Computed values

We ran GGA-PBEsol on In4P3Bi (I-42m) and found that its minimum optical phonon frequency ω_min at the Γ point (imaginary modes negative) is 43.40 1/cm, its heat capacity Cp at room temperature is 186.00 J/(mol K) and its standard entropy at 298.15 K is 298.08 J/(mol K).

When tetragonal As2BGa (P-4m2) is calculated with PET-OMAD-S (machine-learned potential), the minimum optical phonon frequency ω_min at the Γ point (imaginary modes negative) is 106.5 1/cm, the average linear CTE at room temperature is 5.755 ppm/°C, the α⊥c(300 K) is 5.003 ppm/°C, the c-axis coefficient of thermal expansion (CTE) at room temperature is 7.258 ppm/°C, the average Grüneisen parameter at room temperature is 0.809 and the heat capacity Cp at room temperature is 84.72 J/(mol K).

When antifluorite potassium telluride (K2Te) is calculated with PET-OMAD-S (machine-learned potential), the minimum optical phonon frequency ω_min at the Γ point (imaginary modes negative) is 103.1 1/cm, the average linear CTE at room temperature is 24.33 ppm/°C, the average Grüneisen parameter at room temperature is 1.059, the heat capacity Cp at room temperature is 75.33 J/(mol K) and the standard entropy at 298.15 K is 145.65 J/(mol K).

We ran GGA-PBEsol on half-Heusler lithium zinc phosphide (LiZnP) and found that its minimum optical phonon frequency ω_min at the Γ point (imaginary modes negative) is 236.0 1/cm, its average linear CTE at room temperature is 15.00 ppm/°C, its average Grüneisen parameter at room temperature is 1.345, its heat capacity Cp at room temperature is 66.12 J/(mol K) and its standard entropy at 298.15 K is 73.44 J/(mol K).

We ran GGA-PBEsol on chalcopyrite LiGaTe2 (I-42d) and found that its minimum optical phonon frequency ω_min at the Γ point (imaginary modes negative) is 41.81 1/cm, its average linear CTE at room temperature is 9.264 ppm/°C, its average Grüneisen parameter at room temperature is 0.620, its heat capacity Cp at room temperature is 93.48 J/(mol K) and its standard entropy at 298.15 K is 154.04 J/(mol K). Experimentally, it has a linear thermal expansion coefficient of 9.8 10⁻⁶/K (chalcopyrite, 303 to 563 K, variable-temperature powder XRD).

When α-Ga2O3 (R-3c) is calculated with GGA-PBEsol, the minimum optical phonon frequency ω_min at the Γ point (imaginary modes negative) is 150.9 1/cm, the average linear CTE at room temperature is 6.999 ppm/°C, the average Grüneisen parameter at room temperature is 1.424, the heat capacity Cp at room temperature is 94.90 J/(mol K) and the standard entropy at 298.15 K is 84.20 J/(mol K). In the lab, it shows a linear thermal expansion coefficient of 9.347 10⁻⁶/K (along c, 273 K, constant). In the lab, Ga2O3 (C2/m) shows a heat capacity of 92.15 J/(mol K) (298.15 K). In the lab, Ga2O3 (β, monoclinic, C2/m) shows a standard entropy of 85 J/(mol K).

We ran GGA-PBEsol on wurtzite cadmium telluride (CdTe) (P63mc) and found that its minimum optical phonon frequency ω_min at the Γ point (imaginary modes negative) is 27.06 1/cm, its average linear CTE at room temperature is 4.696 ppm/°C, its α⊥c(300 K) is 4.664 ppm/°C, its c-axis coefficient of thermal expansion (CTE) at room temperature is 4.762 ppm/°C, its average Grüneisen parameter at room temperature is 0.496 and its heat capacity Cp at room temperature is 48.80 J/(mol K). Measurements on CdTe (F-43m) find a linear thermal expansion coefficient of 4.9 10⁻⁶/K (300 K) and a Grüneisen parameter of 0.52 (high-temperature value, thermal expansion). Measurements on CdTe (cubic, F-43m) find a heat capacity of 50.4 J/(mol K). Measurements on CdTe (zincblende, F-43m) find a linear thermal expansion coefficient of 4.9 10⁻⁶/K (average).

We ran PET-OMAD-S (machine-learned potential) on AuAgZn2 (Fm-3m) and found that its minimum optical phonon frequency ω_min at the Γ point (imaginary modes negative) is 95.79 1/cm, its average linear CTE at room temperature is 21.44 ppm/°C, its average Grüneisen parameter at room temperature is 2.879, its heat capacity Cp at room temperature is 102.40 J/(mol K) and its standard entropy at 298.15 K is 176.52 J/(mol K).

When cubic AlCuRu (F-43m) is calculated with GGA-PBEsol, the minimum optical phonon frequency ω_min at the Γ point (imaginary modes negative) is 221.6 1/cm, the average linear CTE at room temperature is 9.573 ppm/°C, the average Grüneisen parameter at room temperature is 1.789, the heat capacity Cp at room temperature is 69.51 J/(mol K) and the standard entropy at 298.15 K is 95.55 J/(mol K).

We ran GGA-PBEsol on MgZnSe2 (R3m) and found that its minimum optical phonon frequency ω_min at the Γ point (imaginary modes negative) is 50.70 1/cm, its average high-frequency dielectric constant is 6.013, its average linear CTE at room temperature is 6.204 ppm/°C, its average Grüneisen parameter at room temperature is 0.644, its heat capacity Cp at room temperature is 93.52 J/(mol K) and its standard entropy at 298.15 K is 138.64 J/(mol K).

We ran PET-OMAD-S (machine-learned potential) on tetragonal AgBaFTe (P4/nmm) and found that its minimum optical phonon frequency ω_min at the Γ point (imaginary modes negative) is 33.96 1/cm, its average linear CTE at room temperature is 25.34 ppm/°C, its average Grüneisen parameter at room temperature is 1.946, its heat capacity Cp at room temperature is 100.96 J/(mol K) and its standard entropy at 298.15 K is 177.52 J/(mol K).

We ran GGA-PBEsol on tetragonal rutile stannic oxide (SnO2) (initially in the rutile phase) and found that its minimum optical phonon frequency ω_min at the Γ point (imaginary modes negative) is 103.0 1/cm, its average linear CTE at room temperature is 3.447 ppm/°C, its α⊥c(300 K) is 3.158 ppm/°C, its c-axis coefficient of thermal expansion (CTE) at room temperature is 4.024 ppm/°C, its average Grüneisen parameter at room temperature is 0.753 and its heat capacity Cp at room temperature is 56.61 J/(mol K). Experimentally, it has a linear thermal expansion coefficient of 4 10⁻⁶/K (tetragonal), a linear thermal expansion coefficient of 3.3 10⁻⁶/K (rutile, in the basal plane, 298 K), a linear thermal expansion coefficient of 3.92 10⁻⁶/K (cassiterite, single crystal, along c, 313 K), a Grüneisen parameter of 0.88 and a heat capacity of 52.59 J/(mol K) (298.15 K, evaluated compilation).

We ran GGA-PBEsol on Nowotny–Juza lithium zinc nitride (LiZnN) and found that its minimum optical phonon frequency ω_min at the Γ point (imaginary modes negative) is 340.4 1/cm, its average linear CTE at room temperature is 13.51 ppm/°C, its average Grüneisen parameter at room temperature is 1.550, its heat capacity Cp at room temperature is 58.23 J/(mol K) and its standard entropy at 298.15 K is 53.79 J/(mol K).

When Lu (P63/mmc) (at 1 GPa) is calculated with GGA-PBEsol, the minimum optical phonon frequency ω_min at the Γ point (imaginary modes negative) is 75.09 1/cm, the average linear CTE at room temperature is 7.974 ppm/°C, the average Grüneisen parameter at room temperature is 0.825, the heat capacity Cp at room temperature is 25.80 J/(mol K) and the standard entropy at 298.15 K is 49.60 J/(mol K). Measurements on Lu (P63/mmc) at ambient pressure find a heat capacity of 26.2 J/(mol K) (298 K) and a standard entropy of 50.95 J/(mol K) (298 K). Measurements on Lu (hcp, P63/mmc) at ambient pressure find a linear thermal expansion coefficient of 9.9 10⁻⁶/K (297 K, polycrystal average) and a Grüneisen parameter of 1.15.

When wurtzite zinc sulphide (ZnS) is calculated with GGA-PBEsol, the minimum optical phonon frequency ω_min at the Γ point (imaginary modes negative) is 69.06 1/cm, the average linear CTE at room temperature is 6.463 ppm/°C, the α⊥c(300 K) is 6.775 ppm/°C, the c-axis coefficient of thermal expansion (CTE) at room temperature is 5.839 ppm/°C, the average Grüneisen parameter at room temperature is 0.786 and the heat capacity Cp at room temperature is 45.20 J/(mol K). Experiment gives it a linear thermal expansion coefficient of 6.2 10⁻⁶/K (wurtzite 2H, 298 K, average coefficient). Experiment gives ZnS (phase not stated) a Grüneisen parameter of 0.76 (298 K) and a heat capacity of 45.8 J/(mol K) (CVD material).

We ran PET-OMAD-S (machine-learned potential) on trigonal SSeZn2 (P3m1) and found that its minimum optical phonon frequency ω_min at the Γ point (imaginary modes negative) is 60.74 1/cm, its average linear CTE at room temperature is 6.992 ppm/°C, its α⊥c(300 K) is 6.979 ppm/°C, its c-axis coefficient of thermal expansion (CTE) at room temperature is 7.018 ppm/°C, its average Grüneisen parameter at room temperature is 0.786 and its heat capacity Cp at room temperature is 93.00 J/(mol K).

We ran GGA-PBE on cubic barium tin oxide (BaSnO3) (10 GPa) and found that its minimum optical phonon frequency ω_min at the Γ point (imaginary modes negative) is 136.6 1/cm, its average linear CTE at room temperature is 6.954 ppm/°C, its average Grüneisen parameter at room temperature is 1.558, its heat capacity Cp at room temperature is 103.45 J/(mol K) and its standard entropy at 298.15 K is 121.95 J/(mol K). Experiment gives BaSnO3 (Pm-3m) at ambient pressure a linear thermal expansion coefficient of 9.3 10⁻⁶/K (ceramic, 300 to 1773 K, 95% dense, dilatometry).

When In2AlPSb2 (I-4m2) is calculated with PET-OMAD-S (machine-learned potential), the minimum optical phonon frequency ω_min at the Γ point (imaginary modes negative) is 48.90 1/cm, the average linear CTE at room temperature is 5.183 ppm/°C, the average Grüneisen parameter at room temperature is 0.598, the heat capacity Cp at room temperature is 140.04 J/(mol K) and the standard entropy at 298.15 K is 221.40 J/(mol K).

When AlB2-type tantalum diboride (TaB2) (P6/mmm) is calculated with PET-OMAD-S (machine-learned potential), the minimum optical phonon frequency ω_min at the Γ point (imaginary modes negative) is 388.9 1/cm, the average linear CTE at room temperature is 8.436 ppm/°C, the average Grüneisen parameter at room temperature is 2.193, the heat capacity Cp at room temperature is 51.12 J/(mol K) and the standard entropy at 298.15 K is 48.66 J/(mol K). In experiments on it, the linear thermal expansion coefficient is 8.4 10⁻⁶/K (293 to 1923 K), the heat capacity is 48.12 J/(mol K) (298.15 K) and the standard entropy is 44.4 J/(mol K) (298 K).

When half-Heusler CoNbSb is calculated with PET-OMAD-S (machine-learned potential), the minimum optical phonon frequency ω_min at the Γ point (imaginary modes negative) is 192.3 1/cm, the average linear CTE at room temperature is 11.57 ppm/°C, the average Grüneisen parameter at room temperature is 2.336, the heat capacity Cp at room temperature is 72.72 J/(mol K) and the standard entropy at 298.15 K is 103.47 J/(mol K).

We ran PET-OMAD-S (machine-learned potential) on trigonal CaMg2Sb2 (P-3m1) and found that its minimum optical phonon frequency ω_min at the Γ point (imaginary modes negative) is 77.16 1/cm, its average linear CTE at room temperature is 16.16 ppm/°C, its α⊥c(300 K) is 10.72 ppm/°C, its c-axis coefficient of thermal expansion (CTE) at room temperature is 27.03 ppm/°C, its average Grüneisen parameter at room temperature is 1.356 and its heat capacity Cp at room temperature is 120.70 J/(mol K).

We ran PET-OMAD-S (machine-learned potential) on alpha-GeTe (R3m) (at 1.5 GPa) and found that its minimum optical phonon frequency ω_min at the Γ point (imaginary modes negative) is 62.51 1/cm, its average linear CTE at room temperature is 8.525 ppm/°C, its α⊥c(300 K) is 21.23 ppm/°C, its c-axis coefficient of thermal expansion (CTE) at room temperature is -16.88 ppm/°C, its average Grüneisen parameter at room temperature is 0.721 and its heat capacity Cp at room temperature is 48.98 J/(mol K). In experiments on GeTe (R3m) at ambient pressure, the linear thermal expansion coefficient is 23 10⁻⁶/K (298 K) and the heat capacity is 12.394 cal/(mol K) (298 K).

We ran GGA-PBEsol on MoSi3C4 (P3m1) and found that its minimum optical phonon frequency ω_min at the Γ point (imaginary modes negative) is 113.1 1/cm, its average linear CTE at room temperature is 2.020 ppm/°C, its average Grüneisen parameter at room temperature is 0.578, its heat capacity Cp at room temperature is 123.92 J/(mol K) and its standard entropy at 298.15 K is 103.84 J/(mol K).

We ran GGA-PBEsol on Cu3SbTe4 (P-43m) and found that its minimum optical phonon frequency ω_min at the Γ point (imaginary modes negative) is 45.86 1/cm, its average linear CTE at room temperature is 18.50 ppm/°C, its average Grüneisen parameter at room temperature is 1.708, its heat capacity Cp at room temperature is 203.76 J/(mol K) and its standard entropy at 298.15 K is 369.84 J/(mol K).

When C15 Laves phase BaPd2 (Fd-3m) is calculated with GGA-PBEsol, the minimum optical phonon frequency ω_min at the Γ point (imaginary modes negative) is 81.61 1/cm, the average linear CTE at room temperature is 14.29 ppm/°C, the average Grüneisen parameter at room temperature is 1.952, the heat capacity Cp at room temperature is 75.39 J/(mol K) and the standard entropy at 298.15 K is 129.69 J/(mol K).

When tetragonal platinum monosulfide (PtS) (P42/mmc) is calculated with GGA-PBEsol, the minimum optical phonon frequency ω_min at the Γ point (imaginary modes negative) is 107.3 1/cm, the average linear CTE at room temperature is 3.499 ppm/°C, the α⊥c(300 K) is 2.448 ppm/°C, the c-axis coefficient of thermal expansion (CTE) at room temperature is 5.600 ppm/°C, the average Grüneisen parameter at room temperature is 0.744 and the heat capacity Cp at room temperature is 43.18 J/(mol K). Experimentally, it has a heat capacity of 43.4 J/(mol K) (cooperite (B17), 298 K).

We ran PET-OMAD-S (machine-learned potential) on Zr2TaC3 (I4/mmm) and found that its minimum optical phonon frequency ω_min at the Γ point (imaginary modes negative) is 152.6 1/cm, its average linear CTE at room temperature is 6.590 ppm/°C, its average Grüneisen parameter at room temperature is 1.813, its heat capacity Cp at room temperature is 112.44 J/(mol K) and its standard entropy at 298.15 K is 110.34 J/(mol K).

When tetragonal AlAsGa2P2 (I-4m2) is calculated with GGA-PBEsol, the minimum optical phonon frequency ω_min at the Γ point (imaginary modes negative) is 80.62 1/cm, the average high-frequency dielectric constant is 10.68, the average linear CTE at room temperature is 4.626 ppm/°C, the average Grüneisen parameter at room temperature is 0.641, the heat capacity Cp at room temperature is 132.00 J/(mol K) and the standard entropy at 298.15 K is 161.22 J/(mol K).

We ran PET-OMAD-S (machine-learned potential) on tetragonal As4GaIn3 (P-4m2) and found that its minimum optical phonon frequency ω_min at the Γ point (imaginary modes negative) is 44.33 1/cm, its average linear CTE at room temperature is 7.548 ppm/°C, its average Grüneisen parameter at room temperature is 0.833, its heat capacity Cp at room temperature is 190.88 J/(mol K) and its standard entropy at 298.15 K is 306.64 J/(mol K).

We ran GGA-PBEsol on cubic Al3Rh (Pm-3m) and found that its minimum optical phonon frequency ω_min at the Γ point (imaginary modes negative) is 140.1 1/cm, its average linear CTE at room temperature is 14.58 ppm/°C, its average Grüneisen parameter at room temperature is 2.448, its heat capacity Cp at room temperature is 92.88 J/(mol K) and its standard entropy at 298.15 K is 107.92 J/(mol K).

We ran GGA-PBEsol on ZnGeN2 (R3m) and found that its minimum optical phonon frequency ω_min at the Γ point (imaginary modes negative) is 119.8 1/cm, its average linear CTE at room temperature is 4.796 ppm/°C, its α⊥c(300 K) is 4.596 ppm/°C, its c-axis coefficient of thermal expansion (CTE) at room temperature is 5.197 ppm/°C, its average Grüneisen parameter at room temperature is 0.897 and its heat capacity Cp at room temperature is 73.28 J/(mol K).

We ran GGA-PBEsol on γ-magnesium silver antimonide (MgAgSb) (3 GPa) and found that its minimum optical phonon frequency ω_min at the Γ point (imaginary modes negative) is 150.3 1/cm, its average linear CTE at room temperature is 13.07 ppm/°C, its average Grüneisen parameter at room temperature is 1.742, its heat capacity Cp at room temperature is 73.29 J/(mol K) and its standard entropy at 298.15 K is 113.67 J/(mol K). Experimentally, MgAgSb (F-43m) at ambient pressure has a linear thermal expansion coefficient of 21 10⁻⁶/K (300 to 693 K, high-temperature powder X-ray diffraction).